Calculated properties

Crystal	Symmetry	Method	Result	lab value
VTlF3	Pm-3m	DFT (r2SCAN)	mean atomic volume 14.6 Å³ per atom	-
KSrCO₃F	No. 187	DFT-PBEsol	cell length a 5.238 angstrom; c lattice constant 4.695 angstrom; crystallographic density Dx 3.063 g cm⁻³; avg. NN distance rNN 1.829 angstrom	a = 5.26, c = 4.696 Å (293 K, diffraction)